Benchmark for Ag3Sb (Pmm2)

Entropy at 300 K
- calculated, PBEsol: 194.8 J/(K mol Ag3Sb)
- lab: 195.9 J/(mol K) (standard entropy, 298.15 K, solid-state galvanic cell)

Density
- calculated, r²SCAN: 9.38 g/cm³
- calculated, PBEsol: 9.814 g/cm³
- calculated, PBE: 9.17 g/cm³
- calculated, LDA: 10.18 g/cm³
- lab: 9.74 g/cm³ (dyscrasite)
- lab: 9.71 g/cm³ (dyscrasite, measured specific gravity)
- lab: 9.76 g/cm³ (dyscrasite, calculated from X-ray cell)
- lab: 9.75 g/cm³ (dyscrasite, calculated from X-ray cell)

Volume
- calculated, AM05: 18.8 Å³/atom
- calculated, SevenNet-l3i5 (machine-learned potential): 20.34 Å³/atom
- calculated, MACE-MPA-0 (machine-learned potential): 20.23 Å³/atom
- calculated, PET-OMAD-S (machine-learned potential): 18.86 Å³/atom
- calculated, PBE: 20.13 Å³/atom
- calculated, LDA: 18.44 Å³/atom
- calculated, PET-OMat-S (machine-learned potential): 20.21 Å³/atom
- calculated, r²SCAN+rVV10: 19.38 Å³/atom
- calculated, optB88-vdW: 20.81 Å³/atom
- calculated, PET-MAD-S 1.6 (machine-learned potential): 19.8 Å³/atom
- calculated, PBEsol: 18.85 Å³/atom
- calculated, r²SCAN: 19.7 Å³/atom
- lab: 18.93 Å³/atom (diffraction)
- lab: 18.69 Å³/atom (diffraction)